| formula | symmetry | case | functional | remark | result | observed |
|---|---|---|---|---|---|---|
| V2CrPd | P4/mmm | - | DFT (r2SCAN) | - | V 3d orbital occupancy per atom 3.8; centroid of the occupied V 3d PDOS (E_F = 0) -1.91 eV; Cr 3d orbital occupancy per atom 5.2; centroid of the occupied Cr 3d PDOS (E_F = 0) -2.01 eV; Pd 4d orbital occupancy per atom 9.2; centroid of the occupied Pd 4d PDOS (E_F = 0) -4.04 eV | - |
| Mg2SbH | P2_1/m | - | DFT (r2SCAN) | - | antimony electric field gradient (V_zz) -1.14 ×10²¹ V/m²; η of the EFG at Sb 0.91; absolute value of the nuclear quadrupole coupling constant of antimony 14.9 MHz; highest pure quadrupole resonance frequency of antimony 4.00 MHz; hydrogen electric field gradient (V_zz) 0.86 ×10²¹ V/m²; η of the EFG at H 0.20 | - |
| Ca2MnTa2O8 | C2/c | (0 0 1) surface, terminated by half a plane of O, with 2 O, O, Ca2MnTa2, O, 2 O, 2 O and 2 O beneath | r2SCAN+U | - | outward relaxation of surface O atoms relative to the slab center -0.05 angstrom | - |
| Pr4O3Br4 | Pmm2 | - | DFT (r2SCAN) | 4f levels left out | convex hull distance ΔE_hull 0.0 meV/atom; ρ 6.04 g/cc | - |
| alpha-titanium nitride bromide | Pmmn | Br-on-N antisite (Br_{N}), assuming phase equilibrium with the bulk decomposition products | r2SCAN+rVV10 with HSE06 band edges | further charges may be stable | E_f(q = 0, E_F = E_VBM) 2.43 eV | - |
| Y2IrO5 | C2/m | - | DFT (r2SCAN) | - | average volume per atom 13.3 A^3/atom | - |
| Nb4W2Mo3 | P-3m1 | Hf substitutional on Nb (Hf_{Nb}) (14-fold site), sublattice concentration 1/16 | BLYP | doubtful: it includes the strain energy of another functional's geometry | substitution energy E_sub 0.07 eV | - |
| Y3NiZn | Fmmm | - | DFT (r2SCAN) | - | lightness in the CIE L*a*b* color space 78; redness (a*) 2; b* 5; C*_ab 5 | - |
| Sr2Sc2O5 | C2/m | holes | HSE06 + SOC | - | Seebeck coefficient at 600 K and a carrier concentration of 1e+18 cm⁻³ 752 μV K⁻¹; Seebeck coefficient at 600 K and a carrier concentration of 1e+19 cm⁻³ 553 μV K⁻¹; Seebeck coefficient at 600 K and a carrier concentration of 1e+20 cm⁻³ 357 μV K⁻¹; Seebeck coefficient at 600 K and a carrier concentration of 1e+21 cm⁻³ 174 μV K⁻¹ | - |
| TaAgZn2 | P4/mmm | - | DFT (r2SCAN) | - | DOS at E_F with SOC 0.31 per eV per atom | - |
| TlFeTeO6 | P-31c | - | r2SCAN+U | - | ab-plane hole mass 5.7 m₀; c-axis hole mass m_h,c 12 m₀ | - |
| Li2FeRhO4 | P2/m | - | r2SCAN+U | - | compression modulus 131 GPa | - |
| LiSn2F5 | Cc | - | DFT (r2SCAN) | - | nearest-neighbour bond length d(Li–F) 1.96 angstrom; nearest-neighbour bond length d(Sn–F) 2.06 angstrom | - |
| Pd2B | Pnnm | -3.6% biaxial strain in the (100) plane | r2SCAN-L | - | average volume per atom 12.7 A^3/atom | unstrained Pd2B (Pnnm): volume 12.47 Å³/atom (diffraction) |
| spinel cadmium indate | Fd-3m | using the r²SCAN-relaxed structure | PBE0 | - | calculated minimum direct band gap 3.29 eV | - |
| LiYCu2P2 | P-3m1 | electrons in the conduction band | HSE06 + SOC | - | Seebeck coefficient at 600 K and a carrier concentration of 1e+18 cm⁻³ -21 μV K⁻¹; Seebeck coefficient at 600 K and a carrier concentration of 1e+19 cm⁻³ -21 μV K⁻¹; Seebeck coefficient at 600 K and a carrier concentration of 1e+20 cm⁻³ -27 μV K⁻¹; Seebeck coefficient at 600 K and a carrier concentration of 1e+21 cm⁻³ -34 μV K⁻¹ | - |